DFT results

| formula | symmetry | case | functional | remark | result | measured |
|---|---|---|---|---|---|---|
| Rb2CdP2Se6 | P2_1/c | - | r2SCAN+rVV10 | - | stiffness matrix element C44 10.6 GPa; stiffness matrix element C55 7.8 GPa; stiffness matrix element C66 8.4 GPa; stiffness matrix element C15 -6.3 GPa; stiffness matrix element C25 0.7 GPa; stiffness matrix element C35 4.0 GPa | - |
| B3PN2 | Cmcm | - | GFN1-xTB (tight binding) | - | highest zone-center phonon frequency of the computed cell 1114 1/cm | - |
| Rb3Y2PuO6 | C2/m | - | r2SCAN+U | - | Pu spin moment magnitude (with SOC) 4.25 μ_B | - |
| Y2AuGa3 | Cm | - | r2SCAN meta-GGA | - | E_form -0.81 eV/atom | - |
| Hg2CdBr6 | C2/m | - | r2SCAN+rVV10 | - | atomic volume 31.0 Å³/atom | - |
| TiNbPdZn | P4mm | - | r2SCAN meta-GGA | - | E_form -0.31 eV/atom | - |
| C3H7CoNO7 | P2_12_12_1 | - | HSE06 hybrid DFT | - | computed energy band gap 4.80 eV | - |
| SrLuAgS3 | C2/m | - | r2SCAN meta-GGA | - | electric field gradient Vzz at Ag -6.82 ×10²¹ V/m²; EFG asymmetry (Ag) 0.02; electric field gradient Vzz at Sr 2.99 ×10²¹ V/m²; EFG asymmetry (Sr) 0.70; abs(CQ) for Sr 22.0 MHz; position of the highest-frequency peak in the strontium NQR spectrum 3.52 MHz | - |
| Bi2Te7Cl8 | P-1 | - | r2SCAN+rVV10 | - | stiffness matrix element C24 4.1 GPa; stiffness matrix element C25 0.6 GPa; stiffness matrix element C26 -2.1 GPa; stiffness matrix element C34 0.5 GPa; stiffness matrix element C35 -2.9 GPa; stiffness matrix element C36 2.4 GPa | - |
| BeCdSeTe | Pmm2 | - | r2SCAN meta-GGA | - | atomic volume 25.4 Å³/atom | - |
| Ni8Ge2B3 | Pmmn | - | DFT (PBEsol) | - | Tc with μ* = 0.10 0.00 K; Tc with μ* = 0.16 0.00 K | - |
| Cu4Au5Zn | P4/mmm | - | r2SCAN meta-GGA | - | electric field gradient Vzz at Zn -1.08 ×10²¹ V/m²; EFG asymmetry (Zn) 0.00; abs(CQ) for Zn 3.20 MHz; position of the highest-frequency peak in the zinc NQR spectrum 0.960 MHz | - |
| Y5AuZn4 | P4/mmm | - | r2SCAN meta-GGA | - | plasma frequency 3.66 eV; Fermi velocity vF (rms) 3.76 ×10⁵ m/s; ρ0 × λ 15.1 ×10⁻¹⁶ Ω m²; ωp,min 3.09 eV; largest principal value of ωp 3.92 eV; figure of merit ρλ along the optimal transport axis 13.5 ×10⁻¹⁶ Ω m² | - |
| Zr2Ru | I4/mmm | - | r2SCAN meta-GGA | - | mean Bader charge on zirconium atoms 0.91 e; mean Bader charge on ruthenium atoms -1.70 e | - |
| α-PbO2-type germanium dioxide | - | (001) biaxial strain, ε = -1.5% | DFT (PBEsol) | - | ΔE vs. the undeformed cell 5.908 meV atom⁻¹; ⟨σ∥⟩ (tension positive) -7.012 GPa | - |
| C10H6CrO5 | P-1 | - | r2SCAN+rVV10 | - | number of 3d electrons per chromium atom in filled states 5.2; VBM-referenced center of mass of the occupied Cr 3d partial DOS -1.32 eV; number of 1s electrons per hydrogen atom in filled states 0.6; VBM-referenced center of mass of the occupied H 1s partial DOS -6.78 eV; number of 2p electrons per carbon atom in filled states 2.5; VBM-referenced center of mass of the occupied C 2p partial DOS -5.64 eV | - |
| RuBr3 (ruthenium(III) bromide) | Pmmn | - | HSE06 + spin-orbit coupling | - | intrinsic σ/τ along the a axis at 600 K 0.00094 ×10¹⁸ per Ω m s; intrinsic σ/τ along the a axis at 900 K 0.051 ×10¹⁸ per Ω m s; intrinsic electrical conductivity in the c direction divided by the relaxation time at 600 K 0.00024 ×10¹⁸ per Ω m s; intrinsic electrical conductivity in the c direction divided by the relaxation time at 900 K 0.011 ×10¹⁸ per Ω m s | - |
| ScMnIr4 | F-43m | - | SevenNet-0 (machine-learned potential) | not the ground state | longitudinal acoustic velocity (polycrystalline average) 4.539 km/s; polycrystalline transverse sound velocity 1.920 km/s; Debye temperature (elastic) 252.8 K | - |
| HgGaTeCl | P3m1 | - | r2SCAN+rVV10 | - | VB1–VB2 splitting 1.20 eV | - |
| tetragonal LaVO4 | I41/amd | Au substituting for V, 1 in 6 | vdW-DF-C09 | doubtful | computed max. energy gap near EF 1.194 eV | undoped LaVO4 (monoclinic monazite, P21/c): band gap 3.4 eV (powder, 300 K, diffuse reflectance) |
| FrK2Br3 | P-3m1 | - | r2SCAN+rVV10 | - | VB1–VB2 splitting 0.00 eV | - |
| IrAl2 | P31m | Sn_Al (13-fold site), substitution level 1/36 | r2SCAN+D3(BJ)+SOC | doubtful: it includes the strain energy of another functional's geometry | substitution energy E_sub 1.49 eV | - |
| La10Sn3P3 | P-62m | - | r2SCAN meta-GGA | - | number of electrons per f.u. not assigned to any atom 0.49 | - |
| Cs2PaCl2F4 | C2/m | - | HSE06 hybrid DFT | - | computed energy band gap 3.59 eV | - |